Simulation summary

r²SCAN predicts that rutile-type ruthenium dioxide (RuO2) has a convex hull distance ΔE_hull of 0.0 meV per atom, an atomisation energy per atom of 5.19 eV per atom, a DOS at E_F of 0.38 per eV per atom, a band value of the electronic specific heat coefficient of 2.70 mJ/(mol K²) and a crystallographic density D_x of 7.03 g/cm3. When it is measured, the cohesive energy is 5.02 eV per atom (heats of formation), the Sommerfeld coefficient is 5.13 mJ/(mol K²) (from 1.1 to 10 K, from the heat capacity, on a single crystal) and the density is 6970 kg/m³, or 6.97 g/cm³ (tetragonal, 298 K).
r2SCAN+rVV10 gives a-Al0.6Hf0.28Si0.12O0.78N0.613 (remark: a learned potential made the glass) a phonon entropy at 300 K of 1.79 k_B per atom and a vibrational zero-point energy of 87.0 meV per atom.
r2SCAN+U+rVV10 predicts that monoclinic tungsten pentafluoride (WF5) [C2/c, #15] has a constant-volume heat capacity (Cv, 50 K) of 37.8 J/(mol K), a constant-volume heat capacity (Cv, 100 K) of 69.6 J/(mol K), a constant-volume heat capacity (Cv, 200 K) of 104.4 J/(mol K), a constant-volume heat capacity (Cv, 298 K) of 121.8 J/(mol K), a constant-volume heat capacity (Cv, 600 K) of 141.0 J/(mol K) and a constant-volume heat capacity (Cv, 1000 K) of 146.4 J/(mol K).
r2SCAN, harmonic predicts that hexagonal Ti4GaC2 [P63/mmc, #194] has a r2SCAN first phonon gap ω_top/ω_bottom (no gap = 1) of 1.05, an E_ZPE (r2SCAN) of 64.1 meV per atom, a DFT (r2SCAN) vibrational entropy at T = 298 K of 137.2 J/(mol K) and a harmonic ρc_v(298 K) from r2SCAN of 2.402 MJ/(m³·K).
PBEsol+DMFT gives TiVFeCo [F-43m] (+1.6% biaxial strain in the (001) plane, other dimensions held) an electronic specific heat coefficient C_el/T of 35.492 mJ/(mol K²).
r2SCAN+U predicts that rhombohedral La2CoCrO6 [R-3, #148] has a constant-volume heat capacity (Cv, 50 K) of 30 J/(mol K), a constant-volume heat capacity (Cv, 100 K) of 81 J/(mol K), a constant-volume heat capacity (Cv, 200 K) of 157 J/(mol K), a constant-volume heat capacity (Cv, 298 K) of 196 J/(mol K), a constant-volume heat capacity (Cv, 600 K) of 233 J/(mol K) and a constant-volume heat capacity (Cv, 1000 K) of 243 J/(mol K).
r²SCAN gives tetragonal Sr2AgGa3Al4 [P-4m2, #115] a convex hull distance ΔE_hull of 21 meV per atom, an atomisation energy per atom of 3.32 eV per atom, a DOS at E_F of 0.24 per eV per atom, a band value of the electronic specific heat coefficient of 5.7 mJ/(mol K²) and a crystallographic density D_x of 4.70 g/cm3.
r²SCAN gives monoclinic V8Al3 [C2/m, #12] a convex hull distance ΔE_hull of 105 meV per atom, an atomisation energy per atom of 4.55 eV per atom, a DOS at E_F of 0.85 per eV per atom, a band value of the electronic specific heat coefficient of 22.1 mJ/(mol K²) and a crystallographic density D_x of 5.35 g/cm3.
r²SCAN predicts that AuSn4 with Pd substituted for 1 of the 4 Au atoms and Pb for 5 of the 16 Sn atoms has a volumetric change from elements to compound of 0.33 %, a ΔH_f of -0.1060 eV/atom and an energy relative to competing phases of 0.0340 eV/atom.
r²SCAN gives orthorhombic Y2Pt2Si3 [Cmcm, #63] a convex hull distance ΔE_hull of 77 meV per atom, an atomisation energy per atom of 5.88 eV per atom, a DOS at E_F of 0.35 per eV per atom, a band value of the electronic specific heat coefficient of 5.74 mJ/(mol K²), a crystallographic density D_x of 8.62 g/cm3 and a spin-orbit-corrected formation energy per atom of -1.071 eV per atom.
r²SCAN gives tetragonal Rh2TiIn [I4/mmm, #139] a convex hull distance ΔE_hull of 0.0 meV per atom, an atomisation energy per atom of 5.26 eV per atom, a DOS at E_F of 0.31 per eV per atom, a band value of the electronic specific heat coefficient of 2.96 mJ/(mol K²) and a crystallographic density D_x of 9.89 g/cm3.
r²SCAN gives tetragonal Y2MgNi4Sn3 [P-4m2, #115] a convex hull distance ΔE_hull of 65 meV per atom, an atomisation energy per atom of 4.29 eV per atom, a DOS at E_F of 0.63 per eV per atom, a band value of the electronic specific heat coefficient of 14.9 mJ/(mol K²), a crystallographic density D_x of 6.99 g/cm3 and a spin-orbit-corrected formation energy per atom of -0.459 eV per atom.
r2SCAN, harmonic gives tetragonal BeSiS3 [P42/mnm, #136] a r2SCAN first phonon gap ω_top/ω_bottom (no gap = 1) of 1.12, an E_ZPE (r2SCAN) of 63.3 meV per atom and a DFT (r2SCAN) vibrational entropy at T = 298 K of 98.5 J/(mol K).
r²SCAN predicts that Ba2CaPd4In3 [P-4m2] has a convex hull distance ΔE_hull of 39 meV per atom, an atomisation energy per atom of 3.65 eV per atom, a DOS at E_F of 0.61 per eV per atom, a band value of the electronic specific heat coefficient of 14.5 mJ/(mol K²) and a crystallographic density D_x of 7.02 g/cm3.
PBEsol gives TiO2(B) (TiO2) [C2/m] a lowest Γ-point phonon frequency excluding acoustic modes (imaginary reported as negative) of 121.4 cm^-1, a mean linear thermal expansivity at 300 K of 3.354 ×10⁻⁶ K⁻¹, a macroscopic Grüneisen parameter at 300 K of 0.750, a Cp (300 K) of 55.80 J/(mol K) and an entropy (298.15 K) of 50.85 J/(mol K). Measurements on TiO2 (phase not stated) find a heat capacity of 55 J/(mol K) (298 K). Measurements on TiO2 (rutile, P42/mnm) find a linear thermal expansion coefficient of 9 10⁻⁶/K (ceramic, 298 to 1273 K, fully dense), a Grüneisen parameter of 1.3 (298 K) and a standard entropy of 12.01 cal/(mol K) (298 K).
PBEsol+DMFT gives MnCrB2 [P2/c] (2 + 2 superlattice) an electronic specific heat coefficient C_el/T of 13.092 mJ/(mol K²).
r2SCAN+rVV10 predicts that Eu3PbN [Pm-3m] has a convex hull distance ΔE_hull of 0.0 meV per atom, an atomisation energy per atom of 4.05 eV per atom, a DOS at E_F of 1.89 per eV per atom, a band value of the electronic specific heat coefficient of 22.25 mJ/(mol K²), a crystallographic density D_x of 8.91 g/cm3 and a spin-orbit-corrected formation energy per atom of -1.064 eV per atom.
r²SCAN predicts that tetragonal HfZrGa2 [I41md, #109] has a convex hull distance ΔE_hull of 0.0 meV per atom, an atomisation energy per atom of 5.10 eV per atom, a DOS at E_F of 0.43 per eV per atom, a band value of the electronic specific heat coefficient of 4.04 mJ/(mol K²), a crystallographic density D_x of 9.03 g/cm3 and a spin-orbit-corrected formation energy per atom of -0.664 eV per atom.
r²SCAN gives Lu5Mg24 [I-43m] a convex hull distance ΔE_hull of 0.0 meV per atom, an atomisation energy per atom of 2.19 eV per atom, a DOS at E_F of 0.59 per eV per atom, a band value of the electronic specific heat coefficient of 40.3 mJ/(mol K²) and a crystallographic density D_x of 3.52 g/cm3.
r²SCAN gives Heusler Co2VSi a phonon entropy at 50 K of 2.8 J/(mol K), a phonon entropy at 100 K of 19.6 J/(mol K), a phonon entropy at 200 K of 61.2 J/(mol K), a phonon entropy at 298 K of 94.4 J/(mol K), a phonon entropy at 600 K of 159.6 J/(mol K) and a phonon entropy at 1000 K of 209.6 J/(mol K).
r²SCAN predicts that tetragonal Pr2NiGa12 [P4/nbm, #125] has a convex hull distance ΔE_hull of 0.0 meV per atom, a DOS at E_F of 0.23 per eV per atom, a band value of the electronic specific heat coefficient of 8.2 mJ/(mol K²) and a crystallographic density D_x of 7.00 g/cm3.
PBEsol+DMFT gives orthorhombic niobium disulfide (NbS2) [Fmm2, #42] an electronic specific heat coefficient C_el/T of 7.401 mJ/(mol K²). Experiment gives NbS2 (phase not stated) a Sommerfeld coefficient of 10.71 mJ/(mol K²).
r²SCAN gives monoclinic Ba2CaTaO6 [C2/m, #12] a convex hull distance ΔE_hull of 81 meV per atom, an atomisation energy per atom of 6.18 eV per atom, a DOS at E_F of 0.57 per eV per atom, a band value of the electronic specific heat coefficient of 13.4 mJ/(mol K²), a crystallographic density D_x of 6.39 g/cm3 and a spin-orbit-corrected formation energy per atom of -3.062 eV per atom.
r²SCAN predicts that cubic NiInGe [F-43m, #216] has a convex hull distance ΔE_hull of 54 meV per atom, an atomisation energy per atom of 3.78 eV per atom, a DOS at E_F of 0.35 per eV per atom, a band value of the electronic specific heat coefficient of 2.46 mJ/(mol K²) and a crystallographic density D_x of 7.84 g/cm3.
r²SCAN gives monoclinic Hf2Mn2Si2C [C2/m, #12] a convex hull distance ΔE_hull of 118 meV per atom, an atomisation energy per atom of 5.77 eV per atom, a DOS at E_F of 0.41 per eV per atom, a band value of the electronic specific heat coefficient of 6.79 mJ/(mol K²), a crystallographic density D_x of 9.23 g/cm3 and a spin-orbit-corrected formation energy per atom of -0.604 eV per atom.
r2SCAN+rVV10 predicts that HgMn4S8 [P-1] has a convex hull distance ΔE_hull of 52 meV per atom, an atomisation energy per atom of 3.72 eV per atom, a DOS at E_F of 0.07 per eV per atom, a band value of the electronic specific heat coefficient of 2.2 mJ/(mol K²), a crystallographic density D_x of 4.21 g/cm3 and a spin-orbit-corrected formation energy per atom of -0.709 eV per atom.
r²SCAN predicts that C15 ZrCo2 [Fd-3m] has a phonon entropy at 50 K of 7.2 J/(mol K), a phonon entropy at 100 K of 27.6 J/(mol K), a phonon entropy at 200 K of 66.0 J/(mol K), a phonon entropy at 298 K of 92.7 J/(mol K), a phonon entropy at 600 K of 143.1 J/(mol K) and a phonon entropy at 1000 K of 180.9 J/(mol K).
r²SCAN predicts that hexagonal V4AuGaC2 [P-6m2, #187] has a convex hull distance ΔE_hull of 1 meV per atom, an atomisation energy per atom of 5.54 eV per atom, a DOS at E_F of 0.47 per eV per atom, a band value of the electronic specific heat coefficient of 8.80 mJ/(mol K²), a crystallographic density D_x of 8.50 g/cm3 and a spin-orbit-corrected formation energy per atom of -0.526 eV per atom.
r²SCAN gives cubic MgVRuIr [F-43m, #216] a convex hull distance ΔE_hull of 0.0 meV per atom, an atomisation energy per atom of 5.40 eV per atom, a DOS at E_F of 0.09 per eV per atom, a band value of the electronic specific heat coefficient of 0.88 mJ/(mol K²), a crystallographic density D_x of 11.07 g/cm3 and a spin-orbit-corrected formation energy per atom of -0.448 eV per atom.
PBEsol+DMFT gives monoclinic VSn2PtS8 [P2/m, #10] (-3.6% uniaxial strain along [100], other dimensions held) an electronic specific heat coefficient C_el/T of 25.86 mJ/(mol K²).
r²SCAN predicts that orthorhombic Y3AuC [Pnma, #62] has a convex hull distance ΔE_hull of 0.0 meV per atom, an atomisation energy per atom of 5.32 eV per atom, a DOS at E_F of 0.80 per eV per atom, a band value of the electronic specific heat coefficient of 9.40 mJ/(mol K²), a crystallographic density D_x of 6.99 g/cm3 and a spin-orbit-corrected formation energy per atom of -0.661 eV per atom.
PBEsol+DMFT gives tetragonal Zr2MnFeIr2Al2 [P-4m2, #115] an electronic specific heat coefficient C_el/T of 39.952 mJ/(mol K²).